Q: What does r²SCAN give for Ba$_3$Si$_{23}$ (space group Pm$\bar{3}$n)?
A: The states at the Fermi level per eV per atom of its element (Ba 5d) is 0.96 and the states at the Fermi level per eV per atom of its element (Si 3p) is 0.30.

Task: estimate the r2SCAN+rVV10 result for Ti3NbS8 (space group R-3m).
Answer: wavelength (dip in reflectance) 420 nm and reflectance (dip in reflectance) 19 %

Q: What does an independent-particle absorption spectrum (r2SCAN, shifted to HSE06's gap) give for RbPbIO$_6$ (space group P6$_3$22)?
A: The calculated height of the onset of absorption above the band gap is 0.86 eV, the birefringence at 589 nm is 0.117 and the refractive index at 589 nm is 1.83.

Q: What does r2SCAN+rVV10 give for CuYSrTe₃ (space group P2₁/m, #11)?
A: The elastic constant (C46) is -0.2 GPa.

Task: estimate the r²SCAN result for a neutral oxygen monovacancy in BaSrTa$_2$O$_7$ (space group Immm) (site 4h at 0 0.21 0.5, O-rich).
Answer: defect formation energy 5.75 eV

Q: What does r2SCAN+rVV10 with HSE06 band edges give for interstitial hydrogen in AgGaSiSe$_4$ (space group I$\bar{4}$) (in the growth that favours it most)?
A: The formation energy with Fermi level at valence band top (charge +1) is 0.46 eV, the formation energy with Fermi level at valence band top (charge 0) is 2.55 eV and the formation energy with Fermi level at valence band top (charge -1) is 3.32 eV.

Task: estimate the PBE result for niobium tin carbide MAX phase.
Answer: volume 16.1 Å³ per atom

Q: What does r2SCAN+rVV10 give for amorphous Ge36Sb32Te32 (remark: a learned potential made the glass; this method failed its lab check; its conductivities tend to be low)?
A: The Allen-Feldman thermal conductivity (600 K) is 0.161 W/(m K).

Task: estimate the r²SCAN result for CaNb$_2$O$_3$(PO$_4$)$_2$ (space group C2/c).
Answer: electronic permittivity 3.87, ionic permittivity 17.6, refractive index 1.97, birefringence 0.087, reflectance below the gap 0.106 and electronic polarisability 24.6 Å³ per formula unit

Q: What does r2SCAN+rVV10 give for C$_{20}$H$_{24}$CoN$_{14}$O$_4$ (space group P$\bar{1}$)?
A: The mean Bader charge (Co) is 1.41 e, the mean Bader charge (C) is 0.34 e, the mean Bader charge (O) is -1.25 e, the mean Bader charge (N) is -0.69 e and the mean Bader charge (H) is 0.27 e.

Q: What does r²SCAN give for La$_3$Pt$_4$Si$_4$ (space group Immm)?
A: The states at the Fermi level per eV per atom of its element (La 5d) is 0.79, the states at the Fermi level per eV per atom of its element (La 4f) is 0.083, the states at the Fermi level per eV per atom of its element (Pt 5d) is 0.34 and the states at the Fermi level per eV per atom of its element (Si 3p) is 0.44.

Q: What does r²SCAN give for a neutral selenium monovacancy in Mg$_5$SeS$_4$ (space group I4/mmm) (Se-rich)?
A: The unrelaxed formation energy is 4.43 eV and the change of net moment is 0.0 μB.

Task: estimate the r²SCAN result for YVRh$_2$Sb$_2$ (space group Pmn2$_1$).
Answer: mean electron mass 1.60 electron masses

Task: estimate the r2SCAN+rVV10 result for K2YUTe4 (space group P2/m).
Answer: energy above hull 3 meV/atom, cohesive energy 4.23 eV/atom and density 5.27 g/cm³

Task: estimate the HSE06 with spin-orbit coupling result for OsAlP (space group Aea2).
Answer: spin splitting at the conduction edge in HSE06 4 meV, linear coefficient of the conduction edge's spin splitting in HSE06 0.24 eV Å, share of Rashba's pattern in the conduction edge's spins in HSE06 13 %, share of the conduction edge's spins on one axis in HSE06 84 %, overall share of the conduction edge's spins on one axis in HSE06 83 % and valley splitting of the valence edge in HSE06 0.000 meV

Q: What does r²SCAN give for MnCoB2 (space group Pmc21)?
A: The net moment is 0.58 μB per atom.
When Co0.5Mn0.5B (alloy, Pnma) is measured, the saturation moment per atom is 0.4245 μB (VSM).